Thorium (Th)
Ionization energy: 609 kJ/mol

Polonium (Po)
Ionization energy: 812 kJ/mol

Aluminum (Al)
Ionization energy: 578 kJ/mol

Boron (B)
Ionization energy: 801 kJ/mol

Zinc (Zn)
Ionization energy: 906 kJ/mol

Neptunium (Np)
Ionization energy: 605 kJ/mol

Fluorine (F)
Ionization energy: 1681 kJ/mol

Barium (Ba)
Ionization energy: 503 kJ/mol

Hydrogen (H)
Ionization energy: 1312 kJ/mol

Krypton (Kr)
Ionization energy: 1351 kJ/mol